Compound & Symmetry & System & measured & Theory & Remark & Highest-frequency Γ mode without LO–TO splitting [1/cm] \\
\hline
Ca4AsP11 & P1 & - & - & PET-OMat-S (machine-learned potential) & without LO-TO splitting & 443 \\
rubidium hexafluorouranate(IV) & P6̄2m, no. 189 & - & - & SevenNet-0 (machine-learned potential) & without LO-TO splitting & 415 \\
C4H7N8NaO3 & P-1 & - & - & r²SCAN+rVV10 & without LO-TO splitting & 3767 \\
CoIr₂Mn & I4̄m2, no. 119 & - & - & MACE-MPA-0 (machine-learned potential) & without LO-TO splitting & 205 \\
CuPt₂Y & P4/mmm, no. 123 & - & - & HSE & without LO-TO splitting & 203 \\
TiThO₄ & I4₁/a, no. 88 & - & - & r²SCAN & without LO-TO splitting & 756 \\
Re₃Si & Fm3̄m, no. 225 & - & - & LDA & without LO-TO splitting & 248 \\
PbSiAs₂ & I4̄2d, no. 122 & - & - & PET-MAD-S 1.6 (machine-learned potential) & without LO-TO splitting & 397 \\
PuK₂Cl₅ & Pnma, no. 62 & - & - & r²SCAN+rVV10 & without LO-TO splitting & 253 \\
In₂LiSbTe₂ & I4̄m2, no. 119 & (110) in-plane biaxial strain of +0.75% & - & HSE & without LO-TO splitting & 305 \\
BaSr2S3 & P-3m1 & - & - & r²SCAN & without LO-TO splitting & 259 \\
Ti₂Hf₂O & P4/mmm, no. 123 & uniaxial strain ε = +2% along [110] & - & rev-vdW-DF2 & without LO-TO splitting & 480 \\
tetragonal ScKRb₂F₆ & - & - & highest zone-centre phonon = 506 cm⁻¹ (Raman scattering) & r²SCAN & without LO-TO splitting & 507 \\
Sn₃Pd₄La₂Si & P4̄m2, no. 115 & - & - & HSE & without LO-TO splitting & 240 \\
ZnMgSe₂ & P3m1, no. 156 & - & - & GGA-PBEsol & without LO-TO splitting & 292 \\
Mg2Sc6C & Fm-3m & - & - & HISS & without LO-TO splitting & 502 \\